Calculated properties

| formula | symmetry | case | method | result | experiment |
|---|---|---|---|---|---|
| scheelite-type yttrium orthovanadate | - | - | r2SCAN | stiffness coefficient c16 26.8 GPa | - |
| CrGe2F6 | P-1 | sheet, 2 layers | rVV10 | largest local spin magnetic moment μ_spin 3.258 μB | - |
| NiLaO3 | Pnma | - | r2SCAN+U | V/N 11.4 Å³ per atom | NiLaO3 (R-3c): volume 11.25 Å³/atom (diffraction) |
| Al2AuCuTe4 | I-4 | - | r2SCAN+rVV10 and r2SCAN | Raman shift Δν̃ of the most intense peak 136 1/cm; area percentage of the strongest Raman peak 48; Raman efficiency of the strongest peak 3600 ×10⁻⁹ per cm per sr; summed Raman efficiency ΣS_i (all peaks) 7500 ×10⁻⁹ per cm per sr; isotropic average of the electronic dielectric tensor 9.37 | - |